Computed values

compound, symmetry, system, theory, remark, result, measured
rhombohedral C2NbW, R3m, -, TM, -, E_form -0.28 eV/atom, -
orthorhombic O8V3Zn, Iba2, -, r²SCAN+U, the magnetic order is undecided, net magnetization 0.08 μ_B/atom, -
monoclinic titanium pyroarsenate, C2/c, "point defect Al_{Ti}, in the growth regime where the defect forms most readily", r²SCAN with HSE06 band edges, further charges may be stable, "E_f(q = -1, E_F = E_VBM) 2.94 eV", -
LaY5Te6, C2/m, -, r²SCAN+rVV10, -, DOS at E_F with SOC 0.55 per eV per atom, -
Ge2P2S6, Pc, -, r²SCAN+rVV10 and r²SCAN, -, frequency of the most intense Raman mode 62 cm^-1; area fraction of the most intense Raman line in per cent 14; scattering efficiency of the strongest Raman line 1600 ×10⁻⁹ per cm per sr; total Raman scattering efficiency 12000 ×10⁻⁹ per cm per sr; orientationally averaged clamped-ion permittivity 6.33, -
minyulite (KAl2(PO4)2(OH)·4H2O), -, -, r²SCAN + spin-orbit coupling, -, spin-splitting energy ΔE (VB) 6 meV; conduction band spin-splitting energy 0.00 meV, -
HfO2(100) [P42/nmc]/ScPtSb(110) [F-43m] heterojunction, -, -, r²SCAN+rVV10 with HSE06 band edges, -, valence band offset ΔE_v (positive if lower in ScPtSb) -4.96 eV; conduction band offset ΔE_c (positive if lower in ScPtSb) 0.57 eV, -
Co2MnSe4, Fd-3m, at 600 K, DFT (r2SCAN), -, median mean free path of heat-carrying phonons 47 nm; v_median of heat-carrying phonons 2.4 km s⁻¹; κ-weighted median phonon relaxation time 19 ps, -
monoclinic beryllium polyphosphate, P21/c, at 600 kelvin, DFT (r2SCAN), -, lattice thermal conductivity κ_L of an individual 100 nm crystallite along the a axis 1.8 W/m·K; b-axis κ_ph within one 100 nm crystallite 2.2 W/m·K; intragranular κ_lat along the c axis (grain size 100 nm) 3.0 W/m·K, -
ZnIn2GeN4, I-42m, -, r²SCAN's bands fitted to HSE06's (with spin-orbit coupling), -, input bandgap (HSE06+SOC) 1.54 eV, -
orthorhombic InO6Pt3, Cmmm, -, DFT (r2SCAN), -, DOS(E_F) 0.27 per eV per atom, -
Ir2PbGa2, P63/mmc, -, r²SCAN+rVV10, -, DOS within ~0.2 eV of E_F 0.359 states/eV per atom, -
monoclinic Ca3CuZn, C2/m, -, DFT (r2SCAN), -, E_form -0.10 eV/atom, -
tetragonal CoLaNiSi2, I-4m2, -, DFT (r2SCAN), -, L* value 69; CIELAB a* 4; color parameter b* 0.00; metric chroma C*_ab 4, -
cubic As4Ba4Ge, P-43n, -, hybrid DFT (HSE06), -, cell volume per atom 33.9 Å3/atom, volume = 33.56 Å³/atom (diffraction)
orthorhombic yttrium orthoscandate, Pnma, point defect V_{Sc}, r²SCAN with HSE06 band edges, further charges may be stable, emission bandwidth at 300 K for electron capture by a center of charge +1 1.07 eV, -
CuIn0.733Rh0.267O2, R-3m, random alloy, DFT (r2SCAN), -, E_form -1.19 eV/atom, -
monoclinic La2O6PdZn, P21/c, hole self-trapping, DFT (r2SCAN), -, self-trapping energy 0.15 eV; E_t − E_v 0.46 eV; distortion energy E_dist 0.31 eV, -
monoclinic Au6Mg2Pd, C2/m, -, DFT (r2SCAN), -, rigidity modulus 33.0 GPa; modulus of elasticity in tension 91.3 GPa; Poisson's ratio (μ) 0.38; ρ_calc 14.5 g cm⁻³; bulk modulus 130 GPa; universal anisotropy factor A_U 0.87, -
tetragonal FeIr4P3Y2, P-4m2, -, r²SCAN + spin-orbit coupling, -, m_orb(Y) for M ∥ a -0.001 Bohr magnetons; m_orb(Fe) for M ∥ a 0.097 Bohr magnetons, -
Ca2ZrPt7P3, I-4m2, -, hybrid DFT (HSE06), -, calculated band gap 0.00 eV, -
orthorhombic Au5Pd6Ti, Cmmm, -, DFT (r2SCAN), -, cell volume per atom 15.9 Å3/atom, -
tetragonal La4Ni, I4/m, -, DFT (r2SCAN), -, interband imaginary permittivity ε″ at 3 eV 11; interband imaginary permittivity ε″ at 5 eV 4.0, -
monoclinic F6NbSr, C2, -, r²SCAN shifted to the HSE06 gap, -, static index of refraction (electronic only) 1.47; high-frequency relative permittivity 2.17; index of refraction at 589 nm 1.49; static electronic birefringence 0.019; Δn at 589 nm 0.018; direct absorption onset at α = 1 μm⁻¹ 2.49 eV, -